Simulation summary

[r²SCAN] BaCuZn2F8 in P-1: effective density of states at the valence band edge at 300 K = 1e+21 cm^-3, energy offset ΔE to the next same-spin valence band = 0.78 eV, energy spacing ΔE between the α- and β-spin valence-band tops = 0.70 eV
[HISS] orthorhombic niobium carbide in Immm, on the lattice of NbB: theoretical band-gap energy = 0.0 eV [measured: unstrained NbC (Fm-3m): band gap = 0 eV (a metal, no gap)]
[r²SCAN] Ba3YRhO6 in R-3c: Bader partial charge averaged over Ba sites = 1.53 e, Bader partial charge averaged over Y sites = 2.11 e, Bader partial charge averaged over Rh sites = 1.19 e, Bader partial charge averaged over O sites = -1.31 e
[r²SCAN] tetragonal Yb2AlSi2 in P4/mbm: electric field gradient V_zz at Al = -1.14 ×10²¹ V/m², electric field gradient asymmetry η at the aluminum nucleus = 0.00, Al NQCC (absolute value) = 4.06 MHz, maximum aluminum nuclear quadrupole resonance (NQR) frequency = 1.22 MHz, electric field gradient V_zz at Si = -3.95 ×10²¹ V/m², electric field gradient asymmetry η at the silicon nucleus = 0.07
[PBEsol] monoclinic ordered Sn0.5Si3.5C in Cm: D(E) averaged from about 0.2 eV below to about 0.2 eV above E_F = 0.063 states/eV per atom
[r2SCAN+rVV10] monoclinic BaIn2P2 in P2_1/m, at 600 K: cubic anharmonicity of the forces at classical thermal amplitudes as a percentage of the harmonic term = 27, percent of heat-carrying phonon scattering due to four-phonon processes = 14, percentage of lattice thermal conductivity from wave-like tunnelling = 11
[r²SCAN] orthorhombic YbPdIn4 in Cmcm: Bader partial charge averaged over Yb sites = 1.37 e, Bader partial charge averaged over Pd sites = -1.05 e, Bader partial charge averaged over In sites = -0.08 e
[r2SCAN+U+rVV10] triclinic ordered FeI2.5Br0.5 in P1: energy above hull (E_hull) = 131 meV per atom, density = 4.49 g cm⁻³, heat of formation with spin-orbit effects included = -0.262 eV per atom
[r2SCAN+rVV10] monoclinic C10H17Br2N3 in P2_1: stiffness matrix element C46 = -0.2 GPa
[r²SCAN] hexagonal KMgAsO4 in P6_3: modulus of rigidity (G) = 20 GPa, E-modulus = 51 GPa
[r²SCAN] tetragonal LaNiRhIn2 in P4/nmm: volume = 21 Å³/atom
[PET-OMat-S+D3(BJ) (machine-learned potential)] rhombohedral titanium dibromide in R3m, on the lattice of TiCl2: lowest Γ-point phonon frequency excluding acoustic modes (imaginary reported as negative) = 139.1 1/cm